Computed values

| Crystal | Symmetry | System | Theory | Computed band gap [eV] | observed |
|---|---|---|---|---|---|
| Pt2Ca2As | Immm, No. 71 | - | r2SCAN meta-GGA | 0.00 | - |
| Ni3PdSi4 | Amm2, No. 38 | - | HSE12s | 0.00 | - |
| CdPtNbLi | F-43m, No. 216 | using the LiNbPtZn cell parameters | r2SCAN meta-GGA | 0.77 | - |
| Sr2IBr3 | R-3m | - | HSE06 hybrid DFT | 5.09 | - |
| Th3P4-type Th3As4 | - | - | HSE06 hybrid DFT | 0.59 | band gap 0.43 eV (experimental value quoted from the Gmelin handbook) |
| AmBrCl | Pnma | - | r2SCAN+rVV10 | 1.06 | - |
| WLiRbO4 | I-4, No. 82 | ε_[001] = -2.4%, uniaxial | r2SCAN meta-GGA | 5.61 | - |
| wurtzite InAs | P63mc, No. 186 | ε_[0001] = +0.8%, uniaxial | HSE06 hybrid DFT | 0.39 | InAs (wurtzite, P63mc): band gap 0.48 eV (nanostructure, 10 K, polarized photocurrent spectroscopy) |
| EuS2C2N2 | C2/c, No. 15 | - | HSE06 hybrid DFT | 2.91 | - |
| CsTlPuCl6 | Cc | - | r2SCAN+U | 1.62 | - |
| CrTi2(101) surface | I4/mmm, No. 139 | 8.7 Å thin film | HSE06 hybrid DFT | 0.00 | - |
| rock-salt RbI | Fm-3m | - | r2SCAN0 | 5.84 | band gap 6.3 eV (NaCl structure) |
| SnInBr3(11-20) surface | R-3, No. 148 | 7.8 Å thin film | WC | 1.85 | - |
| Cs2CeCo2O6 | R-3m | - | HSE06 hybrid DFT | 3.31 | - |
| CsK2InCl6 | R3 | +1% biaxial strain in the (0001) plane | AM05 | 3.76 | - |
| BaAgCuSe2 | Cmme | - | r2SCAN meta-GGA | 1.28 | - |